DFT results

[r2SCAN+U] LiInUCl6 (space group P-31c): magnetisation = 0.085 T
[r2SCAN meta-GGA] Sc5AgIn4 (space group P4/mmm): magnetisation = 0.008 T, spin polarisation at Fermi level = 4 %
[r2SCAN+U] FeBPO4(OH)2 (space group P3_221): magnetisation = 0.45 T
[r2SCAN meta-GGA] CuTa2(P2O7)3 (space group P2_1/c): magnetisation = 0.030 T
[r2SCAN+rVV10] CsCuMnSe3 (space group P2_1/m): magnetisation = 0.24 T, spin polarisation at Fermi level = 78 %
[r2SCAN+U] Ba2PuPoO6 (space group P-1): magnetisation = 0.28 T
[r2SCAN+U] Sr2NiV11O22 (space group Pm): magnetisation = 0.21 T
[r2SCAN+rVV10] LiUSnS4 (space group Imma): magnetisation = 0.11 T, spin polarisation at Fermi level = 5 %
[r2SCAN+rVV10] USn2S4 (space group Pbam): magnetisation = 0.12 T
[r2SCAN meta-GGA] NiPt (space group P2/m): magnetisation = 0.52 T, spin polarisation at Fermi level = -44 %; vs measured: Ni0.5Pt0.5 (alloy, Fm-3m): saturation moment per atom = 0.22 μB (average moment per atom)
[r2SCAN meta-GGA] antiperovskite Ce3AlC: magnetisation = 0.23 T, spin polarisation at Fermi level = 39 %
[r2SCAN+U] Rb2NaUBr6 (space group P21/c): magnetisation = 0.096 T
[r2SCAN meta-GGA] Sr12MgZn6 (space group Im-3): magnetisation = 0.016 T, spin polarisation at Fermi level = -24 %
[r2SCAN meta-GGA] Cs4KMg3F12 (space group Im-3m): magnetisation = 0.035 T, spin polarisation at Fermi level = -99 %
[r2SCAN meta-GGA] TlV3S5 (space group C2/m): magnetisation = 0.13 T, spin polarisation at Fermi level = 99 %
[r2SCAN meta-GGA] RbEuF3 (space group R-3c): magnetisation = 0.80 T, spin polarisation at Fermi level = 91 %